## AgAl (P213), compare: mixture
RPBE results
RPBE equilibrium volume: 17.59 A^3/atom
energy of formation E_f at the RPBE level: -0.006 eV atom⁻¹
experiment: AgAl (R-3m): volume = 17.18 Å³/atom (diffraction)

## PtCu (Pm-3m), compare: structure
RPBE results
RPBE equilibrium volume: 14.14 A^3/atom
energy of formation E_f at the RPBE level: -0.099 eV atom⁻¹

## BaBe(OH)4 (I4cm), compare: mixture
RPBE results
RPBE equilibrium volume: 10.88 A^3/atom
energy of formation E_f at the RPBE level: -1.600 eV atom⁻¹

## Ti2Ta3Si3 (P63/mcm), compare: mixture
RPBE results
RPBE equilibrium volume: 15.82 A^3/atom
energy of formation E_f at the RPBE level: -0.619 eV atom⁻¹
maximum atomic moment m_max at the RPBE level: 0.00 μ_B

## LiOsWO6 (P321), compare: mixture
RPBE results
RPBE equilibrium volume: 10.75 A^3/atom
energy of formation E_f at the RPBE level: -1.506 eV atom⁻¹
maximum atomic moment m_max at the RPBE level: 0.83 μ_B

## ordered Sr0.5Ca0.5F2 (P4/mmm), compare: mixture
RPBE results
RPBE equilibrium volume: 16.19 A^3/atom
energy of formation E_f at the RPBE level: -3.787 eV atom⁻¹

## Mg5PbBi2 (P-3m1), compare: mixture
RPBE results
RPBE equilibrium volume: 29.85 A^3/atom
energy of formation E_f at the RPBE level: -0.128 eV atom⁻¹

## Cs2Si2S5 (I-42m), compare: structure
RPBE results
RPBE equilibrium volume: 37.22 A^3/atom
energy of formation E_f at the RPBE level: -0.994 eV atom⁻¹